Measurements on ScVO4 (zircon, I41/amd) find a bulk modulus of 178 GPa (300 K, high-pressure powder XRD). With r2SCAN+U, we obtain for scheelite scandium vanadate a bulk modulus of 174 GPa.
With DFT-r2SCAN, we obtain for intermetallic ZnIn (P6₃/mmc) a bulk modulus of 55 GPa.
Calculations on intermetallic Ti₂Co₂Pt (P4/mbm) with DFT-r2SCAN yield a bulk modulus of 190 GPa.
Calculations on TbAu2In (Fm-3m) with DFT-r2SCAN yield a bulk modulus of 103 GPa.
With DFT-r2SCAN, we obtain for NbPd2Pt5 (I4/mmm) a bulk modulus of 237 GPa.
Calculations on intermetallic YScAg₄ (C2/m) with DFT-r2SCAN yield a bulk modulus of 89 GPa.
With DFT-r2SCAN, we obtain for intermetallic V₂Ni (P4₂/mnm) a bulk modulus of 215 GPa.
Calculations on SnMg₂As₂Se (I4̄m2) with DFT-r2SCAN yield a bulk modulus of 52 GPa.
Calculations on ScAgAu (I4mm) with DFT-HSE06 yield a bulk modulus of 109 GPa.
Calculations on TlPbGaBr₆ (thallium lead gallium bromide) (P3) with DFT-PBEsol yield a bulk modulus of 8 GPa.
Calculations on WTeO₆ (R3̄) with DFT-r2SCAN yield a bulk modulus of 80 GPa.
Measurements on ZnGeP2 (I-42d) find a bulk modulus of 79 GPa (energy-dispersive x-ray diffraction in a diamond anvil cell). With vdW-DF-cx, under hydrostatic pressure, we obtain for chalcopyrite-type ZGP a bulk modulus of 82 GPa.